According to r2SCAN, BaNiNpS3 (Cmcm) has a Ba RMS displacement per axis at 298 K of 0.105 Å, a Ni RMS displacement per axis at 298 K of 0.102 Å, a Np RMS displacement per axis at 298 K of 0.075 Å and a S RMS displacement per axis at 298 K of 0.089 Å. According to HSE06, NbRh (P4/mmm, No. 123) (+1.6% biaxial strain in the (100) plane) has a V/N of 16 Å³/atom. In experiments on unstrained NbRh (P4/mmm), the volume is 15.38 Å³/atom (diffraction). According to r2SCAN+rVV10, AgTcCl4 (P-1, No. 2) has a calculated minimum vertical gap between the valence and conduction bands of 1.51 eV. At the r2SCAN level, AgAuCdSiS4 (I-4, No. 82) shows a directionally averaged hole effective mass (harmonic mean) of 0.859 m0. According to PBEsol, Sr3ZnSb2O9 (P-3m1, No. 164) has a calculated VBM–CBM gap of 0.6 eV. At the r2SCAN+rVV10 with HSE06 band edges level, substitutional F on the Cl site in TaI2Cl2 (Immm, No. 71) (in equilibrium with the phases into which the crystal would decompose) shows an E_form (E_F at midgap) of 0.09 eV. At the r2SCAN level, AlAs (F-43m, No. 216) (remark: a coarse k-mesh leaves it low) shows an electronic contribution to the dielectric constant of 8.0. Experiment gives AlAs (F-43m) an electronic permittivity of 8.16 (300 K). At the r2SCAN+rVV10 level, C8H12Cu2O8P2 (P21/c, No. 14) shows a hole effective mass along the b axis of 3.0 m0, an effective mass of holes in the c direction of 4.3 m0 and a m_h* (⊥ bc plane) of 9.2 m0. According to r2SCAN, Co8Au (I4/mmm) has an unscreened plasma energy of the conduction electrons of 6.43 eV, a lowest bare plasma energy over all polarisations of 6.26 eV, a −ε′/ε″ (633 nm) of 0.57, a solar absorptivity of the opaque material of 28 %, a light transmittance τ_v of a 10 nm layer of 21 % and a width of the hyperbolic frequency range of 0.00 eV. At the r2SCAN+rVV10 level, amorphous Zr0.58Hf0.31Ti0.11Ox (remark: a learned potential made the glass) shows a volumetric mass density of 6.575 g/cm^3, a modulus of elasticity of 146 GPa, an average cation coordination of 6.51, an average bond length of 2.108 Å and a formation energy per atom of -3.64 eV per atom. At the r2SCAN+U level, Na9Fe4VMo5O28 (R3m) shows a largest site-resolved magnetic moment of 3.82 μB, a μ_0M of 0.00 T and a magnetic energy difference ΔE = E_other − E_FM (lowest-energy other order) of -210 meV per magnetic atom. According to r2SCAN+rVV10, Cs2CdI3Cl (Immm) has a Cl 3p orbital occupancy per atom of 5.7 and a Cl 3p-band center vs. VBM (occupied states) of -1.74 eV.